* tetragonal Nb5Ge3: PBEsol+DMFT at 600 K with a fixed double counting, paramagnetic DMFT-calculated electronic gap of the paramagnet 0.0 eV, DMFT mass renormalization 1.10, coefficient of the T-linear electronic heat capacity per formula unit in DMFT 10.0 mJ/(mol K²), instantaneous on-site magnetic moment m_inst (DMFT) 1.727 μB, DMFT local moment m_loc on long timescales 0.09 μB; vs experiment: band gap = 0 eV (a metal, no gap)
* Th5Fe4OsC5H5 in P42/m, double counting: fixed, bands: r2scan, kelvin: 600: r2SCAN+DMFT at 600 K with a fixed double counting, paramagnetic DMFT-calculated electronic gap of the paramagnet 0.0 eV, max. long-lived local moment m_z (DMFT, PM phase) 0.80 μB, largest instantaneous local magnetic moment along one axis from DMFT 1.91 μB
* tetragonal Al5 Nd3 Ni2 in P4/mbm: r2SCAN+DMFT at 600 K with a fixed double counting, paramagnetic (remark: 4f levels left out; 4f moments left out) DMFT-calculated electronic gap of the paramagnet 0.0 eV, DMFT mass renormalization 1.05, coefficient of the T-linear electronic heat capacity per formula unit in DMFT 5.6 mJ/(mol K²), largest instantaneous local magnetic moment along one axis from DMFT 0.97 μB, max. long-lived local moment m_z (DMFT, PM phase) 0.01 μB
* half-Heusler VCoSb, double counting: fixed, bands: pbesol, kelvin: 600: PBEsol+DMFT at 600 K with a fixed double counting, paramagnetic DMFT-calculated electronic gap of the paramagnet 0.0 eV, DMFT mass renormalization 1.90, coefficient of the T-linear electronic heat capacity per formula unit in DMFT 44.2 mJ/(mol K²), max. long-lived local moment m_z (DMFT, PM phase) 1.20 μB, largest instantaneous local magnetic moment along one axis from DMFT 2.20 μB
* SrCaFe2As3P in Pm, double counting: fixed, bands: pbesol, kelvin: 600: PBEsol+DMFT at 600 K with a fixed double counting, paramagnetic DMFT-calculated electronic gap of the paramagnet 0.0 eV, DMFT mass renormalization 1.99, coefficient of the T-linear electronic heat capacity per formula unit in DMFT 21.2 mJ/(mol K²), max. long-lived local moment m_z (DMFT, PM phase) 0.92 μB, largest instantaneous local magnetic moment along one axis from DMFT 2.05 μB
* tetragonal Mn1 Nb2 in P42/mnm, double counting: fixed, bands: r2scan, kelvin: 600: r2SCAN+DMFT at 600 K with a fixed double counting, paramagnetic DMFT-calculated electronic gap of the paramagnet 0.0 eV, max. long-lived local moment m_z (DMFT, PM phase) 1.01 μB, largest instantaneous local magnetic moment along one axis from DMFT 2.33 μB
* trigonal Co1 Fe1 Nb2 Te4 in P3m1, double counting: fixed, kelvin: 600: PBEsol+DMFT at 600 K with a fixed double counting, paramagnetic DMFT-calculated electronic gap of the paramagnet 0.0 eV, DMFT mass renormalization 1.80, coefficient of the T-linear electronic heat capacity per formula unit in DMFT 20.1 mJ/(mol K²), max. long-lived local moment m_z (DMFT, PM phase) 0.80 μB, largest instantaneous local magnetic moment along one axis from DMFT 1.88 μB
* westerveldite (iron monoarsenide), double counting: fixed, bands: pbesol, kelvin: 600: PBEsol+DMFT at 600 K with no U on the anions and a fixed double counting, paramagnetic DMFT-calculated electronic gap of the paramagnet 0.0 eV, DMFT mass renormalization 1.94, coefficient of the T-linear electronic heat capacity per formula unit in DMFT 16.0 mJ/(mol K²), max. long-lived local moment m_z (DMFT, PM phase) 0.68 μB, largest instantaneous local magnetic moment along one axis from DMFT 1.83 μB; vs experiment: FeAs (Pnma): band gap = 0 eV (metallic, no gap)
* hexagonal B1 Fe6 Ge2 in P-62m: r2SCAN+DMFT at 600 K with a fixed double counting, paramagnetic DMFT-calculated electronic gap of the paramagnet 0.0 eV, largest instantaneous local magnetic moment along one axis from DMFT 2.22 μB, max. long-lived local moment m_z (DMFT, PM phase) 1.64 μB